Ni₃Cd (P6₃/mmc, hexagonal) / HSE03 / total magnetic moment per atom: 0.52 Bohr magnetons per atom
La₅Y₅Th₅H₄O₂₀F₆ (Cm, monoclinic) / HSE06 hybrid DFT / mean atomic volume: 14.4 Å³/atom
Na₅NpO₆ (C2/m, monoclinic), for T = 300 K / r2SCAN meta-GGA / upper cut-off frequency enclosing 50% of the integrated spectral thermal conductivity κ(ω): 62 cm⁻¹ / upper cut-off frequency enclosing 90% of the integrated spectral thermal conductivity κ(ω): 476 cm⁻¹
CrMn2GeN (P-4m2) / r2SCAN meta-GGA / nearest-neighbour bond length d(Mn–N): 1.99 Å / nearest-neighbour bond length d(Cr–N): 2.02 Å / nearest-neighbour bond length d(Mn–Ge): 2.74 Å
C₁₀H₁₀O₆ (C2/c, monoclinic) / r2SCAN+rVV10 / mean atomic volume: 8.7 Å³/atom
TaPt₃ (Pm3̄m, cubic) / DFT (PBEsol) / mean atomic volume: 15.4 Å³/atom; vs experiment: TaPt3 (Pmmn): volume 15.39 Å³/atom (diffraction)
HfSnS₄ (P3̄m1, trigonal), carriers: electrons, per-atom: 0.05 / r2SCAN meta-GGA / r2SCAN superconducting Tc for n-type doping of 0.05 electrons/atom: 0.0 K / anisotropic Tc at a doping of 0.05 electrons per atom (r2SCAN): 0.1 K / e-ph coupling parameter for 0.05 excess electrons per atom using the r²SCAN functional: 0.29 / r2SCAN logarithmically averaged phonon energy ħω_log with 0.05 added electrons per atom: 20.6 meV
Sc₃Ru₃AlGe₂ (P6̄2m, hexagonal) / r2SCAN meta-GGA / R(450 nm): 47 % / R(550 nm): 49 % / R(633 nm): 53 % / R(650 nm): 54 %